Computed values

| Compound | Symmetry | System | Functional | Result | experimental value |
|---|---|---|---|---|---|
| NiPt | #166 | - | r2SCAN meta-GGA | net magnetic moment 0.6 μB per atom | Ni0.5Pt0.5 (alloy, Fm-3m): saturation moment per atom = 0.22 μB (average moment per atom) |
| Au2GaMn | #139 | - | r2SCAN meta-GGA | net magnetic moment 0.0 μB per atom | - |
| anti-rutile dititanium nitride | - | (001) biaxial strain, ε = +3.6% | DFT (PBEsol) | density of states within about 0.2 eV of the Fermi level 0.498 states/eV per atom; Drude plasma energy (mean over directions) 3.582 eV; Drude plasma energy (in the basal plane) 2.879 eV; Drude plasma energy (along c) 4.682 eV; resistivity times mean free path, ρλ (mean over directions) 13.60 10⁻¹⁶ Ω m²; resistivity times mean free path, ρλ (in the basal plane) 20.73 10⁻¹⁶ Ω m² | - |
| hexagonal bromide of Millon's base | - | - | r2SCAN+rVV10 | net magnetic moment 0.0 μB per atom | - |